Task: estimate the r2SCAN+rVV10 result for Ba2Sc2Bi2P (I4/mmm).
Answer: DOS at the Fermi level 0.84 per eV per atom

Q: What does r2SCAN+U give for monoclinic NaCu4(AsO4)3 (C2/c)?
A: The energy above hull (E_hull) is 0.0 meV atom⁻¹ and the D_calc is 4.78 g cm⁻³.

Q: What does r2SCAN meta-GGA give for LiNbO3-type MgTiO3 (R3c)?
A: The ΔE(VB1–VB2) is 0.00 eV.

Q: What does r2SCAN meta-GGA give for tetragonal Ba2Pt3AgSi4 (P-4m2)?
A: The absorption cross section per unit volume of a small sphere in water from 400 to 700 nm is 29 μm²/μm³ and the absorption cross section per unit volume of a small sphere in water from 700 to 1350 nm is 5.8 μm²/μm³.

Task: estimate the r2SCAN meta-GGA result for tetragonal LaNi2GaGe (P4/nmm).
Answer: average volume of lanthanum atoms by Bader partitioning 20.6 Å^3, average volume of nickel atoms by Bader partitioning 15.2 Å^3, average volume of gallium atoms by Bader partitioning 16.5 Å^3 and average volume of germanium atoms by Bader partitioning 18.3 Å^3

Q: What does DFT (PBEsol) give for PtSn4 (Ccce) (+1% uniaxial strain along [100], other dimensions held)?
A: The theoretical band gap is 0.0 eV.
Experimentally, unstrained PtSn4 (orthorhombic PtSn4 type, Ccce) has a band gap of 0 eV (metallic, no gap).

Task: estimate the r2SCAN+rVV10 result for CrV2Te6 (C2/m).
Answer: bulk modulus B 35 GPa

Task: estimate the r2SCAN+U result for triclinic Fe2InSnO6 (P1).
Answer: effective DOS Nv (T = 300 K) 1.3e+21 cm^-3, spacing between the uppermost valence band and the next one of like spin 1.70 eV and separation of the valence-band edges of the two spin channels 1.02 eV